Computed values

Fe3Ge2O8 [P2_1/c] by hybrid DFT (HSE06) -> theoretical band gap 1.8 eV
HgSiSr4 [Pmc2_1] by DFT (r2SCAN) -> theoretical band gap 0.0 eV
W3Mo2Ru3 [Pm] by rSCAN -> theoretical band gap 0.0 eV
KN3 [R-3m] by hybrid DFT (HSE06) -> theoretical band gap 5.4 eV
θ-Ni2Si [P63/mmc] by DFT (r2SCAN) -> theoretical band gap 0.0 eV; vs observed: Ni2Si (Pnma): band gap 0 eV (metallic, no gap)
O6ScTiV2 [R3] by hybrid DFT (HSE06) -> theoretical band gap 1.4 eV
Al5CoNiTa [Pmm2] by SCAN -> theoretical band gap 0.0 eV
Ti3Ni2Cu3 [P-62m] by DFT (r2SCAN) -> theoretical band gap 0.0 eV
AlGaPTa6 [P-6], in the Zr6AlGaP lattice by hybrid DFT (HSE06) -> theoretical band gap 0.0 eV
KTiO(AsO4) [Pna21] by r2SCAN0 -> theoretical band gap 6.1 eV; vs observed: optical gap 3.29 eV (along a, polarized transmission)
AsBi3Se3(010) [P2_1/m], 10.5 Å thick by hybrid DFT (HSE06) -> theoretical band gap 0.5 eV
B2PdPt3 [Pm] by DFT (r2SCAN) -> theoretical band gap 0.0 eV
K2Na2STe [P4mm] by hybrid DFT (HSE06) -> theoretical band gap 2.9 eV
F6SrTi [R-3m], -1.5% biaxial strain parallel to (0001) by HISS -> theoretical band gap 7.5 eV
LuO4Sb [C2/c] by r2SCAN+D3(BJ)-ATM -> theoretical band gap 2.8 eV
ordered BeTe0.5S0.5 [I-42d] by hybrid DFT (HSE06) -> theoretical band gap 3.0 eV